Crystal	Symmetry	System	Theory	Result	expt.
Sc2Ni6Si	P-3m1	-	DFT (r2SCAN)	Sc 3d partial density of states at the Fermi level per eV per Sc atom 0.30; Ni 3d partial density of states at the Fermi level per eV per Ni atom 0.42; Si 3p partial density of states at the Fermi level per eV per Si atom 0.25	-
monoclinic C16H18	C2/c, #15	-	r2SCAN+rVV10 shifted to the HSE06 gap	principal refractive index at 589 nm (axis inclined 53° to c) 1.68; index of refraction for b-polarized light (589 nm) 1.85; real part of the refractive index at 589 nm with the electric field 36° off the a axis 1.94	-
CrP	Pnma	-	DFT (r2SCAN)	volume per atom 14 Å^3/atom	volume 12.47 Å³/atom (diffraction)
monoclinic Pd5Pt5Al2	C2/m, #12	-	DFT (r2SCAN)	single-crystal elastic constant C44 98.6 GPa; single-crystal elastic constant C55 81.0 GPa; single-crystal elastic constant C66 89.1 GPa; single-crystal elastic constant C15 -7.5 GPa; single-crystal elastic constant C25 0.5 GPa; single-crystal elastic constant C35 8.9 GPa	-
tetragonal Rb2TeBr6	I4/m	electrons	r2SCAN with spin–orbit coupling	maximum power factor divided by relaxation time at 300 K 12 ×10¹⁰ W/(m K² s); maximum power factor divided by relaxation time at 600 K 26 ×10¹⁰ W/(m K² s); maximum power factor divided by relaxation time at 900 K 32 ×10¹⁰ W/(m K² s)	-
tetragonal MgZn2S2Se	I-4m2, #119	-	DFT (r2SCAN)	mh* (harmonic average over directions) 0.477 mₑ	-
Ru5PdGa6	Immm	-	DFT (r2SCAN)	density ρ 10.50 g/cm^3; ΔE vs. competing phases 1 meV/atom; cohesive energy per atom 4.80 eV/atom; density of states at the Fermi energy 0.45 per eV per atom	-
CaTa2O6	Pnma	electrons	r2SCAN with spin–orbit coupling	maximum power factor divided by relaxation time at 300 K 8.8 ×10¹⁰ W/(m K² s); maximum power factor divided by relaxation time at 600 K 25 ×10¹⁰ W/(m K² s); maximum power factor divided by relaxation time at 900 K 38 ×10¹⁰ W/(m K² s)	-
orthorhombic Ti5Ru	Cmmm, #65	+3% uniaxial strain along [100]	DFT (r2SCAN)	volume per atom 16 Å^3/atom	-
triclinic C2H8N4O6Zn	P-1, #2	-	r2SCAN+rVV10	single-crystal elastic constant C11 69.1 GPa; single-crystal elastic constant C12 22.2 GPa; single-crystal elastic constant C13 33.3 GPa; single-crystal elastic constant C22 23.8 GPa; single-crystal elastic constant C23 29.2 GPa; single-crystal elastic constant C33 58.5 GPa	-
triclinic BaSrLaBiO6	P-1, #2	CB electrons	HSE06 with spin–orbit coupling	Seebeck coefficient at 600 K and a carrier concentration of 1e+18 cm⁻³ -574 uV/K; Seebeck coefficient at 600 K and a carrier concentration of 1e+19 cm⁻³ -378 uV/K; Seebeck coefficient at 600 K and a carrier concentration of 1e+20 cm⁻³ -201 uV/K; Seebeck coefficient at 600 K and a carrier concentration of 1e+21 cm⁻³ -75 uV/K	-
γ-CuI	-	-	a model fitted to full electron-phonon transport (PBEsol, on bands fitted to HSE06's, with spin-orbit coupling)	maximum p-type power factor (direction-averaged, from a model fitted to full matrix elements) 19 μW/(cm K²)	-
cubic Cu4AgSn	F-43m, #216	-	DFT (r2SCAN)	Cu–Cu nearest-neighbor distance 2.46 Å; closest Cu–Ag contact distance 2.89 Å; closest Cu–Sn contact distance 2.90 Å	-
monoclinic KScH2As2O8	C2/c, #15	-	DFT (r2SCAN)	B/G 1.85; longitudinal speed of sound 5.14 km/s; vt 2.88 km/s; mean sound velocity vm 3.21 km/s; ΘD 398 K; lower limit of lattice thermal conductivity 1.1 W m-1 K-1	-
orthorhombic Sc2CoSn2	Ibam, #72	-	DFT (r2SCAN)	3d orbital population per Sc atom (occupied states) 1.8; centre of gravity of the occupied Sc 3d states with respect to the Fermi energy -1.71 eV; 3d orbital population per Co atom (occupied states) 7.9; centre of gravity of the occupied Co 3d states with respect to the Fermi energy -1.96 eV; 5s orbital population per Sn atom (occupied states) 1.5; centre of gravity of the occupied Sn 5s states with respect to the Fermi energy -7.60 eV	-
orthorhombic SrIrZn	Imma, #74	-	DFT (r2SCAN)	C_abs/V of a small sphere in water (400–700 nm) 20 μm²/μm³; C_abs/V of a small sphere in water (700–1350 nm) 5.8 μm²/μm³	-